Computed values

Formula  Symmetry  Case  Theory  Remark  Result  experiment
CsKAu  Pnma, no. 62  -  DFT (LDA)  -  E$_{form}$ -0.15 eV atom⁻¹  -
SiTiN$_2$  P4/nmm, no. 129  -  DFT (LDA)  -  density of states within about 0.2 eV of the Fermi energy 0.376 states/eV per atom  -
rhombohedral Bi  R$\bar{3}$m, no. 166  at 4 gigapascals  DFT-PBE  doubtful  density of states within about 0.2 eV of the Fermi energy 0.062 states/eV per atom  -
ferroelectric LiNbO$_3$  R3c, no. 161  (11$\bar{2}$0) surface, 7.7 Å thick film  DFT-PBEsol  -  surface formation energy 1.22 J/m2  -
RbO$_3$Cl  R3m, no. 160  same cell size and shape as RbO$_3$Br  GLLB-SC  -  calculated band gap 8.14 eV  -
B1 PbTe  -  -  DFT (LDA)  -  volume 32.1 Å³ per atom  volume = 29.18 Å³/atom (diffraction)
AuScO$_2$  R$\bar{3}$m, no. 166  -  hybrid DFT (HSE06)  -  calculated band gap 2.95 eV  -
LiTlZn$_2$Te$_4$  I$\bar{4}$2m, no. 121  -  an optimally tuned hybrid (PBE-based, with a spin-orbit correction)  -  calculated difference between the minimum direct gap and the fundamental gap with the optimally tuned hybrid functional 0.04 eV  -
antifluorite Rb$_2$Te  -  start: HSE06  derived from G₀W₀@HSE06  -  ΔE$_g$ (G₀W₀ − HSE06) 1.21 eV  -
KCaBi  Pnma, no. 62  -  DFT (r2SCAN)  -  magnetic moment per atom 0.00 μ_B/atom  -
cubic perovskite BaRuO$_3$  -  -  DFT (r2SCAN)  -  volume 12.9 Å³ per atom  BaRuO3 (R-3m): volume = 13.78 Å³/atom (diffraction)
LiSmSe2  P3m1  -  DFT (r2SCAN)  -  E$_{form}$ -1.92 eV atom⁻¹  -
Ta$_4$N$_5$  I4/m, no. 87  -  DFT (r2SCAN)  -  ω$_{max}$(Γ) without LO-TO splitting 692 cm^-1; min. optical phonon freq. 107 cm^-1; root mean square phonon frequency ω$_{rms}$ 423 cm^-1  -
NiPo$_2$  P$\bar{3}$m1, no. 164  -  r2SCAN+rVV10  -  D$_{calc}$ 10.46 g/cm3; formation energy ΔE$_{cp}$ relative to the most competing phases -48 meV per atom; cohesive energy of the solid 3.36 eV atom⁻¹; electronic DOS g(E$_F$) 0.56 per eV per atom  -
InVF6  Imma  -  r2SCAN+U  the magnetic order is undecided  magnetic polarization J 0.15 T; magnetic energy difference ΔE = E$_{other}$ − E$_{FM}$ (lowest-energy other order) 0.1 meV per magnetic atom  -
Nb2Ta3C5  C2/m  -  DFT (r2SCAN)  -  D$_{calc}$ 11.70 g/cm3; mean NN distance 2.226 angstrom; cell length a 9.996 angstrom; b-axis lattice constant 4.477 angstrom; lattice constant c 7.070 angstrom; conventional-cell β 135.0 deg  -
CoCuAl$_3$  P3m1, no. 156  -  DFT-PBEsol  -  elastic tensor component C$_{33}$ 293.2 GPa; elastic tensor component C$_{44}$ 85.26 GPa; Drude plasma energy ħω_p averaged over directions 4.721 eV; bare in-plane plasma frequency ω$_p$,ab 5.114 eV; bare c-axis plasma frequency ω$_p$,c 3.814 eV; ⟨ρλ⟩ (orientational average) 15.33 10⁻¹⁶ Ω m²  -
Co$_2$Se$_2$ICl  Pmm2, no. 25  -  PBEsol+DMFT at 600 K, paramagnetic  -  DMFT mass renormalization 1.4; DMFT Sommerfeld coefficient per mole of formula units 6.5 mJ/(mol K²); max. local √⟨m_z²⟩ (DMFT) 1.37 μ_B; maximum single-axis long-lived local moment of the paramagnetic phase from DMFT 0.2 μ_B; gap in the paramagnetic DMFT spectral function 0.0 eV  -
delafossite CuAlO$_2$  R$\bar{3}$m, no. 166  -  DFT (LDA)  -  volume 9.6 Å³ per atom  volume = 10.04 Å³/atom (diffraction)
CuAl$_3$  I4/mmm, no. 139  same cell size and shape as TiAl$_3$  DFT (LDA)  -  density of states within about 0.2 eV of the Fermi energy 0.385 states/eV per atom; average electron speed at the Fermi level 11.45 10⁵ m/s  -
KNaH2  P4/mmm  (110) surface, 12.8 Å film  DFT (LDA)  -  CBM depth below vacuum 1.49 eV  -
La$_3$NiPd$_4$  P$\bar{6}$, no. 174  -  DFT (r2SCAN)  -  E$_{form}$ -0.74 eV atom⁻¹  -
HfSiC$_2$  R3m, no. 160  -  GW (G₀W₀@PBE)  -  calculated band gap 1.72 eV  -
KO  P$\bar{6}$2m, no. 189  -  DFT-PBE  -  E$_{form}$ -1.05 eV atom⁻¹  K2O2 (Cmce): formation enthalpy = -495.8 kJ/mol (298 K)